Calculated properties

r2SCAN predicts that BiAs (No. 160) has a modulus of rigidity (G) of 23 GPa and an elastic modulus (E) of 57 GPa.
r2SCAN predicts that NASICON-type RbSn2(PO4)3 has a conduction-band effective mass of 0.53 mₑ.
r2SCAN predicts that Hf3Si2 (No. 127) has a sum of the 0 K compliance matrix elements S11 and S12 of 3.56 1/TPa, a 0 K compliance matrix element S13 of -1.65 1/TPa and a 0 K compliance matrix element S33 of 6.30 1/TPa.
r2SCAN+U gives MnCrO4 (No. 13) a d_NN(Cr–O) of 1.87 Å and a d_NN(Mn–O) of 1.89 Å.
r2SCAN gives KTaO3 (Amm2) an average volume per atom of 12.7 Å³ per atom. Experimentally, KTaO3 (Pm-3m) has a volume of 12.69 Å³/atom (298 K, diffraction).
BEEF-vdW gives Cd2ZnO3 (No. 9) (pressure: 10 GPa) an average volume per atom of 12.0 Å³ per atom.
r2SCAN+rVV10 predicts that C15H13NO2 (P-1) has a per-atom electron population of the occupied N(2p) states of 1.8 and a DOS-weighted average of E − E_VBM over occupied N 2p states of -8.32 eV.
r2SCAN gives HfMoN (P4/nmm) a bulk modulus B_0 of 268 GPa.
r2SCAN+rVV10 gives C8H20Cl2CoN4O4 (P-1) a per-atom electron population of the occupied N(2p) states of 3.3, a DOS-weighted average of E − E_VBM over occupied N 2p states of -5.41 eV, a per-atom electron population of the occupied H(1s) states of 0.6, a DOS-weighted average of E − E_VBM over occupied H 1s states of -5.84 eV, a per-atom electron population of the occupied Co(3d) states of 7.3 and a DOS-weighted average of E − E_VBM over occupied Co 3d states of -1.79 eV.
r2SCAN gives a Mo2N contact on Ge (110) an interface energy E_int of 1.02 J/m².
r2SCAN predicts that Hf4PdAu (No. 123) has an ω_p of 3.81 eV, a Fermi velocity v_F (rms) of 4.17 ×10⁵ m/s, a ρλ of 16.1 ×10⁻¹⁶ Ω m², a lowest free-carrier plasma energy of 2.91 eV, a largest principal plasma frequency of 4.18 eV and a resistivity scaling figure of merit ρλ for the best axis of 13.8 ×10⁻¹⁶ Ω m².
PBEsol+DMFT predicts that MgNi6As4 (No. 187) has a largest local d moment surviving at long times in the paramagnet of 0.055 μB, a maximum equal-time d-shell moment of 1.000 μB and a mass enhancement m*/m of 1.281.
r2SCAN+U gives LiCoFeO4 (Imma) an electron effective mass along b of 0.97 mₑ, an electron mass parallel to the a-axis of 1.5 mₑ and a m_e*[001] of 2.0 mₑ.
r2SCAN+rVV10 gives Ba5AuP2O (No. 36) an elastic stiffness C11 of 70.3 GPa, an elastic stiffness C12 of 32.3 GPa, an elastic stiffness C13 of 30.4 GPa, an elastic stiffness C22 of 53.4 GPa, an elastic stiffness C23 of 19.0 GPa and an elastic stiffness C33 of 40.6 GPa.
HSE06 gives Hf2TiO6 (No. 15) a calculated smallest direct gap of 4.87 eV.
r2SCAN gives InAlO3 (No. 62) a Frohlich constant for electrons of 1.56, an electron polaron binding energy E_p of 112 meV, a polaron effective mass m*_p (electron) of 0.40 mₑ and a ⟨ħω_LO⟩ of 70 meV.
r2SCAN+U gives CsFeGaF6 (No. 5) a conduction-band effective mass of 0.57 mₑ.
r2SCAN gives a neutral Zn vacancy (9-fold site) in Zn13Al2 (R-3m) (30-atom cell) a density of states N(E) averaged over approximately E_F ± 0.4 eV of 0.301 states/eV per atom.
r2SCAN predicts that Hf at the Ge position adjacent to F at the O position in hexagonal GeO2 has a metastable ε(+1/0) − E_v of 3.80 eV.
PBE0 gives P at the Si position adjacent to Hf at the Si position in α-quartz SiO2 a pair binding energy ((Hf_Si–P_Si)^• from Hf_Si^× + P_Si^•, positive = bound) of 0.36 eV.
PBEsol gives Pt3Ir2Al (No. 65) an average volume per atom of 14.5 Å³ per atom.
r2SCAN predicts that Ba2Au3Zn4Bi (P-4m2) has an unscreened plasma energy of the conduction electrons of 3.41 eV, a minimum unscreened plasma energy over polarizations of 1.66 eV, a lowest plasmon frequency of 10.40 eV, a negative of the ratio of the real to the imaginary part of the permittivity at 633 nm of 0.22, an α_s (opaque sample) of 38 % and a daylight transmission at 10 nm thickness of 25 %.
r2SCAN gives La2NpZrN4 (No. 10) a DOS at E_F with SOC of 0.41 per eV per atom.
r2SCAN predicts that Ni7PdSn8 (No. 2) has a ΔH_f of -0.24 eV/atom.
r2SCAN+rVV10 predicts that BiTeCl (P3m1) has a layer strain upon isolation from the bulk of 0.0 %, an interlayer spacing in the crystal of 6.32 Å and a shortest interlayer contact of 3.79 Å.
r2SCAN with HSE06 band edges predicts that a S-on-Zn antisite in Zn8Se7S (No. 216) (Wyckoff position 16e at (0.62, 0.62, 0.62)) (remark: further charges may be stable) has an ε(+1/0) − E_v of 0.33 eV, an E_c − ε(+1/0) of 2.14 eV, an ε(0/−1) − E_v of 1.58 eV, an E_c − ε(0/−1) of 0.89 eV, an ε(−1/−2) − E_v of 1.60 eV and an E_c − ε(−1/−2) of 0.87 eV.
r2SCAN with HSE06 band edges predicts that the O self-interstitial in Ba3P6O6N8 (No. 147) has an emission FWHM at 300 K for electron capture in charge state -1 of 0.77 eV.
r2SCAN+rVV10 gives Hg5Te4S (No. 160) a calculated band-gap energy of 0.00 eV.
r2SCAN predicts that G-phase Zr6Co7Al16 has a mean atoms-in-molecules (AIM) charge on Zr of 1.18 e, a mean atoms-in-molecules (AIM) charge on Co of -3.32 e and a mean atoms-in-molecules (AIM) charge on Al of 1.01 e.
r2SCAN with HSE06 band edges gives O on F's site in CaF2 (Fm-3m) (in the growth that favours it most) a formation energy for E_F in the middle of the band gap of 1.10 eV.
r2SCAN+rVV10 and r2SCAN predicts that LiMnO4·3H2O (No. 186) (remark: signs depend on the cell's orientation) has a d15 coefficient of -4.6 pC/N, a d31 coefficient of 0.2 pC/N and a d33 coefficient of 1.0 pC/N.
r2SCAN predicts that SrCu2GeS4 (Pmn21) has a magnitude of C_Q(Cu) of 13.6 MHz, a highest zero-field quadrupole resonance frequency of the Cu nuclei of 6.96 MHz, a V_zz at the Ge nucleus of -1.30 ×10²¹ V/m², an electric field gradient asymmetry η at the germanium nucleus of 0.37, a magnitude of C_Q(Ge) of 6.14 MHz and a highest zero-field quadrupole resonance frequency of the Ge nuclei of 1.01 MHz.